Computed values

Rh3Pt4Cu2 (C2/m) | DFT-r2SCAN | spectral reflectance R(λ) at 450 nm 70 % | spectral reflectance R(λ) at 550 nm 75 % | spectral reflectance R(λ) at 633 nm 76 % | spectral reflectance R(λ) at 650 nm 77 %
La2Y3ScTe6 (C2/m) | r2SCAN+rVV10 | density of states at the Fermi energy 0.65 per eV per atom
KInS2 (C2/c) | DFT-PBEsol | formation energy per atom -0.96 eV per atom
rhombohedral Ce2Ni3Os (R-3m) | DFT-r2SCAN | number of electrons in occupied 5d states per Os atom 7.0 | occupied Os 5d band center relative to the Fermi level -2.65 eV
C20H24CuN18O8 (P-1), neutral H vacancy, site 2i at 0.43 0.81 0.41, H-rich | r2SCAN+rVV10 | formation energy before relaxation 2.55 eV | ΔM_tot 1 Bohr magnetons
TiOsSi (Ima2) | DFT-r2SCAN | Os–Si nearest-neighbor distance 2.41 Å | Ti–Si nearest-neighbor distance 2.61 Å
trigonal AsGa3N3Sb (P3m1) | DFT-PBEsol | lowest optical phonon frequency at Γ (imaginary shown as negative) 44.25 cm⁻¹
perovskite BaO3Sn | GW (G₀W₀@r2SCAN) | computed lowest direct bandgap 3.43 eV | QP renormalization factor Z_VBM 0.77 | quasiparticle renormalization factor Z at the CBM 0.84 | computed band gap in the presence of spin-orbit coupling 2.97 eV | computed minimum direct band gap with spin-orbit coupling 3.39 eV [measured: smallest direct gap 3.1 eV (cubic perovskite, single crystal, optical transmission), band gap 2.99 eV (cubic perovskite, single crystal, 300 K, optical absorption)]
orthorhombic GePt2Y (Pnma) | DFT-r2SCAN | magnetic moment per atom 0.00 μB/atom
YAuAl (P-6m2) | DFT-r2SCAN | yttrium 4d density of states at the Fermi energy per eV per yttrium atom 0.60 | gold 5d density of states at the Fermi energy per eV per gold atom 0.054 | aluminum 3p density of states at the Fermi energy per eV per aluminum atom 0.22
orthorhombic Br2Cl2Pt (Cmmm) | r2SCAN+rVV10 | convex hull distance ΔE_hull 3 meV atom⁻¹ | cohesive energy per atom 2.82 eV per atom | ρ 5.85 g/cm3 | DFT+SOC formation energy -0.482 eV per atom
GdTe (Fm-3m) | r2SCAN+rVV10 | Gd–Te nearest-neighbor distance 3.10 Å
monoclinic BaO12Ti6 (C2/m) | r2SCAN+U | electron effective mass 7.30 m_0
orthorhombic CoMnTi (Imma) | r2SCAN with spin–orbit coupling | μ_orb of Co (spins ∥ a) 0.050 Bohr magnetons | orbital moment μL of Co for b-axis magnetisation 0.060 Bohr magnetons
monoclinic Ca2Ir2Mg (C2/c) | DFT-r2SCAN | average spin moment per Ir atom including induced moments 0.24 Bohr magnetons
thortveitite-type Ca2As2O7 (C2/m) | DFT-HSE06 | smallest HSE06 direct gap between the first and second conduction bands near the band edge (up to 5 eV) 2.74 eV
monoclinic CuO16W4Zn3 (P2) | DFT-r2SCAN (remark: elastically unstable) | elastic stiffness constant C46 -29.2 GPa
La3Pd6Al2 (Im-3m) | DFT-r2SCAN | avg. Bader charge (La) 1.33 e | avg. Bader charge (Pd) -1.01 e | avg. Bader charge (Al) 1.07 e
SnO(001) (P4/nmm) grown on CaTiO3(010) (Pnma) | r2SCAN+rVV10 with HSE06 band edges | VBM of SnO relative to CaTiO3 2.48 eV | CBM of SnO relative to CaTiO3 -1.21 eV
orthorhombic FeMn3Ta4 (Pmmm) | PET-OMat-S (machine-learned potential) | bulk modulus K 221 GPa
rhombohedral FeIn2O6Pb (R3) | r2SCAN+U | magnetisation μ0M 0.37 T | spin polarization at the Fermi level -77 %
V2GaN (P63/mmc) | BLYP (remark: doubtful: it includes the strain energy of another functional's geometry) | formation energy per atom -0.74 eV per atom
orthorhombic FeGe3Mn2 (Cmmm) | DFT-r2SCAN | average volume per atom 14.9 A^3/atom
hexagonal Cl2Ni (P6_3mc) | vdW-DF2 | maximum site-projected spin moment 1.448 Bohr magnetons [measured: Cl2Ni (R-3m): ordered moment 2.11 μB (for Ni)]